As measured, unstrained InTe (I4/mcm) has a band gap of 0.22 eV (polycrystal, optical absorption). NaCl-type indium monotelluride (-3% biaxial strain in the (111) plane) was studied in DFT (PBEsol), where its calculated band gap equals 0.0 eV.

Within G0W0 with spin-orbit coupling, CsSbAsF₇ (P1, triclinic) is found to have a calculated band gap of 7.9 eV.

Within hybrid DFT (HSE06), BeZnS₂ (P4̄m2, tetragonal) (-3.6% uniaxial strain along [001]) is found to have a calculated band gap of 4.0 eV.

InAl₂N₃ (I4̄m2, tetragonal) (-3% biaxial strain in the (001) plane) was studied in HSE06@PBE, where its calculated band gap equals 3.0 eV.